Calculated properties

When tetragonal ScZnAl2 (space group P4/mmm, no. 123) is calculated with PBEsol, the net spin moment is 0.00 Bohr magnetons per atom.
When CaBr2 (space group P-31m) is calculated with r2SCAN+rVV10, the net spin moment is 0.00 Bohr magnetons per atom.
When Ca2ScTaO6 (space group P21/c) is calculated with r2SCAN, the net spin moment is 0.00 Bohr magnetons per atom.
We ran r2SCAN+rVV10 on triclinic BiHF6 (space group P-1, no. 2) and found that its net spin moment is 0.00 Bohr magnetons per atom.
When rhombohedral K2IrSe6 (space group R-3, no. 148) is calculated with r2SCAN+rVV10, the net spin moment is 0.00 Bohr magnetons per atom.
When cubic NaBa2OsO6 (space group Fm-3m, no. 225) is calculated with r2SCAN, the net spin moment is 0.10 Bohr magnetons per atom. Experiment gives it a net moment of 0.02 μB/atom (in a saturating field, roughly, the net moment of a canted antiferromagnet, at a low temperature, by magnetisation measurements, on a single crystal).
When SrFe2O6 (space group P-31m) is calculated with r2SCAN, the net spin moment is 0.00 Bohr magnetons per atom.
We ran HSE06+D3 on Bi2Se3 (space group P21/m) and found that its net spin moment is 0.00 Bohr magnetons per atom.